| compound | symmetry | system | theory | Sommerfeld coefficient γ [mJ/(mol K²)] | experiment |
|---|---|---|---|---|---|
| lutetium nickel borocarbide (LuNi2B2C) | I4/mmm | - | PBEsol+DMFT | 9.720 | Sommerfeld coefficient 20.58 mJ/(mol K²) (at low temperatures, by heat capacity in 9 T, on a polycrystal) |
| TaCo3 (0001) surface | P6_3/mmc | 6.2 Å thick layer | PBEsol+DMFT | 36.316 | - |